Computed values

With r2SCAN, we obtain for monoclinic LiAlB2O5 [C2/c] an rms vibrational amplitude of lithium along a single axis at T = 298 K of 0.131 angstrom, an rms vibrational amplitude of aluminum along a single axis at T = 298 K of 0.088 angstrom, an rms vibrational amplitude of boron along a single axis at T = 298 K of 0.096 angstrom and an rms vibrational amplitude of oxygen along a single axis at T = 298 K of 0.112 angstrom.
Calculations on tetragonal Ag2HgGeTe4 [I-4] with HSE06 yield a calculated bandgap energy of 0.55 eV.
With PBEsol, we obtain for auricupride (Cu3Au) an average volume per atom of 13.0 Å^3/atom. Measurements on it find a volume of 13.08 Å³/atom (diffraction).
With HSE06, we obtain for HgVO3 [P-1] a calculated minimum vertical gap between the valence and conduction bands of 3.04 eV, a calculated fundamental gap including spin–orbit effects of 2.76 eV and a calculated minimum direct band gap with spin-orbit coupling of 3.03 eV.
With LDA, we obtain for neutral Zn(Cd) (next to 3 S and 1 Te) in monoclinic ordered Cd0.5Zn0.5S0.75Te0.25 [Pm] (32-atom cell, chemical potentials of the pure elements) (remark: doubtful: it includes the strain energy of another functional's geometry) a formation energy E_f of -0.06 eV.
With optB86b-vdW, we obtain for rhombohedral Ge2InSbSe5 [R3m] (at the lattice parameters of Ge2BiSbSe5) a calculated bandgap energy of 0.00 eV.
Calculations on tetragonal intermetallic Y4PtNi3 [I4/mmm] with PBEsol yield an electronic density of states near the Fermi level (within about 0.4 eV) of 0.663 states/eV per atom.
With r2SCAN, we obtain for orthorhombic Ag3GeF6 [Pnnm] an interband contribution to ε_2 at 3 eV of 3.3 and an interband contribution to ε_2 at 5 eV of 1.3.
With vdW-DF3-opt1, we obtain for a slab model of the (110) surface of titanium molybdenum germanide TiMoGe4 (approximately 8 Å thick, indexed in the ordered unit cell, with Al on the outermost Ge sites) a work function Φ of 4.28 eV.
With r²SCAN+rVV10, we obtain for Fm-3m magnesium oxide (100) deposited on Cmce LaOS(110), fit 2 an ideal work of separation of 0.559 J m-2, a minimum interfacial distance of 2.56 angstrom and an interface dipole of -0.226 eV.
Calculations on rhombohedral intermetallic Ba3Pt7Al2 [R-3m] with r2SCAN yield a D(E_F) with spin-orbit interaction of 0.40 per eV per atom.
Calculations on Cd(Pd) (next to 4 Cu, 5 Pd and 3 Y) in orthorhombic intermetallic Y2Pd5Cu5 [Pmmm] (1-in-10 replacement) with PBEsol yield a substitution energy of 0.77 eV.
Calculations on tetragonal CrTeI [P41212] with r²SCAN+rVV10 yield a D_calc of 5.79 g/cm^3, an energy relative to the most stable decomposition products of 49 meV atom⁻¹ and a cohesive energy per atom of 3.06 eV/atom.
With r2SCAN, we obtain for GeSi2N4 [P21/m] a D_calc of 3.98 g/cm^3, an energy relative to the most stable decomposition products of 8 meV atom⁻¹ and a cohesive energy per atom of 5.53 eV/atom.
With r²SCAN+rVV10, we obtain for monoclinic lithium scandium bromide LiSc2Br6 [C2/c] a magnetic moment of 0.00 Bohr magnetons per atom.
With LDA, we obtain for monoclinic ordered BeSiAs0.5P1.5 [C2] (remark: doubtful: it includes the strain energy of another functional's geometry) an energy of mixing ΔE_mix (reference states: BeSiP2 and BeSiAs2, both in space group I-42d) of 3.308 meV atom⁻¹.